Calculated properties

When TiZrTa2N4 in Pmm2 is calculated with DFT (r2SCAN), the cell volume per atom is 10.7 Å³ per atom.

When WGe2 in I4/mmm (biaxially strained by +2% in the (001) plane) is calculated with OFR2, the cell volume per atom is 15.4 Å³ per atom.

We ran MACE-MPA-0+D3(BJ) (machine-learned potential) on Cu2B2SSe3 in C2 (C2 atomic arrangement with 42% mixed pairs) and found that its cell volume per atom is 16.2 Å³ per atom.

When Lu2Si2O7 in Fd-3m is calculated with MACE-MPA-0 (machine-learned potential), the cell volume per atom is 9.9 Å³ per atom. Experiment gives Lu2Si2O7 (C2/m) a volume of 12.51 Å³/atom (293 K, diffraction).

We ran r2SCAN+rVV10 on NaZrBr4 in P2/m and found that its cell volume per atom is 29.0 Å³ per atom.

We ran r2SCAN+rVV10 on K2CeSe3 in C2/m and found that its cell volume per atom is 30.9 Å³ per atom.

When Fe5Pd in P4/nmm is calculated with DFT (r2SCAN), the cell volume per atom is 12.4 Å³ per atom.

We ran GAM on WSe3 in Im-3 and found that its cell volume per atom is 23.8 Å³ per atom.

We ran r2SCAN+U on Ca2MgFeSi4O12 in C2 and found that its cell volume per atom is 11.2 Å³ per atom.

When Fe2CoAuN in P4/mmm is calculated with DFT (r2SCAN), the cell volume per atom is 11.6 Å³ per atom.

When Cs2LiCl3 in Cmcm is calculated with r2SCAN+rVV10, the cell volume per atom is 30.6 Å³ per atom.

We ran r2SCAN+U on Ra2FePuO6 in Fm-3m and found that its cell volume per atom is 15.0 Å³ per atom.

We ran DFT (r2SCAN) on RbSiH5 in Ima2 and found that its cell volume per atom is 13.5 Å³ per atom.

When ScPtZnAl in F-43m is calculated with DFT (r2SCAN), the cell volume per atom is 15.9 Å³ per atom.

We ran DFT (r2SCAN) on half-Heusler LiZnSb and found that its cell volume per atom is 21.3 Å³ per atom.

When β-TeO3 (biaxially strained by -0.8% in the (10-10) plane) is calculated with DFT (PBEsol), the cell volume per atom is 11.5 Å³ per atom. In the lab, unstrained TeO3 (R-3c) shows a volume of 11.35 Å³/atom (diffraction).

We ran SevenNet-0 (machine-learned potential) on CuAu2AgIn in P3m1 and found that its cell volume per atom is 19.4 Å³ per atom.

We ran rev-vdW-DF2 on SiAs2Se4 in P2/m (no spin) and found that its cell volume per atom is 26.3 Å³ per atom.

When Y6Sb3As2Te in C2/m is calculated with r2SCAN+rVV10, the cell volume per atom is 27.7 Å³ per atom.

When TaNbS4 in R3m is calculated with optB86b-vdW, the cell volume per atom is 19.3 Å³ per atom.

We ran DFT (r2SCAN) on LiCe2N3 in Immm and found that its cell volume per atom is 15.1 Å³ per atom.

We ran r2SCAN+U on TlCaCrF6 in Imma and found that its cell volume per atom is 15.5 Å³ per atom.

When SbS2 in C2/m is calculated with r2SCAN+rVV10, the cell volume per atom is 25.2 Å³ per atom.

When Mg7Al22O40 in Cm is calculated with DFT (r2SCAN), the cell volume per atom is 9.4 Å³ per atom.